First-principles data

- calcite-type FeCO3: BEEF-vdW second-order elastic constant C33 119 GPa, second-order elastic constant C44 29.1 GPa, second-order elastic constant C66 40.3 GPa [experimental value: C33 = 125 GPa (by Brillouin spectroscopy), C44 = 41 GPa (by Brillouin spectroscopy), C66 = 59 GPa (give or take 3, by Brillouin spectroscopy)]
- trigonal AlInAg2O4 (space group #164): PBEsol, with HSE06's band energies relative contribution of acoustic phonons to the resistivity for conduction electrons, to the nearest 5 per cent 10 %, electron momentum scattering time 63 fs, electron mobility along the highest-mobility axis (full matrix elements) 370 cm² V⁻¹ s⁻¹, thermopower magnitude at an electron density of 10¹⁸ cm⁻³ from the same model 330 μV K⁻¹, conduction-band density-of-states mass from the HSE06 band structure 0.40 m_e, basal-plane electron mobility (tetragonal, trigonal or hexagonal crystal) 220 cm² V⁻¹ s⁻¹
- Ba4SbCl5 (space group Immm): r2SCAN calculated E_gap 1.58 eV
- orthorhombic Sn2Pd5La (space group #71): r2SCAN Re(ε) at 633 nm -5.4, imaginary part of the dielectric constant at a wavelength of 633 nm 19
- monoclinic NbFeNaSe3 (space group #11): r2SCAN formation energy per atom -0.94 eV/atom
- TlAlF6 (space group R-3): HSE06 θD^el 315.2 K
- ZnAlAsSe (space group R3m), Li on Zn's site: r2SCAN with HSE06 band edges (remark: further charges may be stable) PL FWHM (300 K, electron capture, initial charge 0) 0.40 eV
- MnAl6 (space group Cmcm), Cd substituting for Mn, 1 in 6: MACE-MPA-0 (machine-learned potential) substitution energy 3.04 eV
- orthorhombic GaAuBa2Te5 (space group #36): HSE06 calculated electronic band gap Eg with SOC included 0.00 eV
- tetragonal SnAg2CaS4 (space group #121): PBEsol+D3 calculated min. direct gap 1.131 eV
- rhombohedral Al2Ti5C3 (space group #166), (0001) surface, Al termination above Ti and C: r2SCAN workfunction 4.25 eV
- monoclinic C13H18N2O3 (space group #4): r2SCAN+rVV10 avg. Bader charge (C) 0.32 e, avg. Bader charge (H) 0.05 e, avg. Bader charge (O) -1.14 e, avg. Bader charge (N) -0.78 e